First-principles data

tetragonal CaMoO4 (space group #141) / HSE06 / calculated smallest valence-to-conduction band separation at the same k-point: 5.28 eV / calculated energy gap including spin-orbit interaction: 5.27 eV; vs experiment: CaMoO4 (I41/a): band gap 4.76 eV (single crystal, optical absorption edge); CaMoO4 (tetragonal scheelite, I41/a): band gap 3.79 eV (powder, UV-vis diffuse reflectance)